{"compound": "3R-WSe2", "space_group": "#160", "method": "RS-DDH", "computed smallest valence-to-conduction band gap at the same k-point [eV]": 2.005, "experimental value": "WSe2 (P63/mmc): smallest direct gap = 1.62 eV (300 K, piezoreflectance)"}
{"compound": "STAS (Sr3Al3TaSi2O14)", "method": "r²SCAN", "remark": "signs depend on the cell's orientation", "r11 Pockels coefficient [pm/V]": 0.71, "r41 Pockels coefficient [pm/V]": -0.04}
{"compound": "Ta2NbSe2S4", "space_group": "#8", "method": "optB88-vdW", "average volume per atom [Å3/atom]": 21}
{"compound": "PdIn", "space_group": "#221", "system": "ε_biax = +2% in the (111) plane", "method": "r²SCAN", "lowest zone-center optical phonon frequency (negative if imaginary) [cm^-1]": 118.8}
{"compound": "BiInTeO6", "space_group": "#163", "method": "r²SCAN", "energy above the ground-state hull [meV per atom]": 22, "cohesive energy of the solid [eV/atom]": 4.07, "calculated density [g/cm³]": 7.32, "formation enthalpy with spin-orbit coupling [eV/atom]": -1.330}
{"compound": "BiMoO4Br", "space_group": "#12", "method": "r²SCAN", "computed smallest direct band-gap energy Eg,dir [eV]": 3.00, "computed SOC-corrected band gap [eV]": 2.53}
{"compound": "Ba4GaBi4", "space_group": "#137", "method": "r2SCAN+rVV10", "distance between the nearest gallium and bismuth atoms [Å]": 2.80, "distance between the nearest barium and gallium atoms [Å]": 3.41}
{"compound": "CaAg2Sn2", "space_group": "C2/m", "method": "r²SCAN", "resistivity × MFP, worst axis [×10⁻¹⁶ Ω m²]": 19.2}